First-principles data

| Crystal | Space group | System | Method | Result | measured |
|---|---|---|---|---|---|
| TiPO4F | C2/c | - | r²SCAN+rVV10 | density 3.28 g/cm³; energy above competing phases -19 meV/atom; cohesive energy 5.95 eV/atom | - |
| (001) rock-salt zirconium carbide surface | Fm-3m | 9.4 Å film | DFT (LDA) | density of states within about 0.2 eV of the Fermi level 0.156 states/eV per atom | - |
| tin dioxide | I4/m | temperature: 300 | DFT-r2SCAN | lattice thermal conductivity in its best direction at 300 K by the Boltzmann equation in r2SCAN 46.36 W/(m K); lattice thermal conductivity in r2SCAN at 300 K in the worst direction 14.21 W/(m K); ratio of the lattice thermal conductivity in r2SCAN at 300 K in the best direction to that in the worst 3.3; mean lattice thermal conductivity with one isotope of each element at 300 K by the Boltzmann equation in r2SCAN 25.89 W/(m K); mean width of the phonons, as a share of their frequency, in r2SCAN at 300 K 0.8 %; share of the lattice thermal conductivity that is tunnelling between modes at 300 K by the Boltzmann equation in r2SCAN 1 % | - |
| rhenium | Im-3m | - | DFT-r2SCAN | calculated band gap 0.00 eV | Re (phase not stated): band gap 0 eV (a metal, no gap) |
| NiAgF3 | P-31m | - | r²SCAN+U | largest atomic moment 1.75 μB; magnetisation 0.00 T; lead of parallel spins over the best other order -4 meV per magnetic atom | - |
| lithium metaborate | P2_1/c | - | r²SCAN+rVV10 | calculated least direct gap 6.20 eV | optical gap 7.56 eV (vacuum-UV transmission cutoff) |
| BeNiMn2 | P4mm | - | r²SCAN+rVV10 | magnetic moment 0.00 μB/atom | - |
| TiBeB | Pnma | - | the learned potential PET-MAD, at its own relaxed structure and not DFT's | volume in a learned potential, at its own relaxed structure 9.68 Å³ per atom; formation energy in a learned potential, at its own relaxed structures -0.569 eV per atom; energy above rivals in a learned potential, at its own relaxed structures 118 meV per atom | - |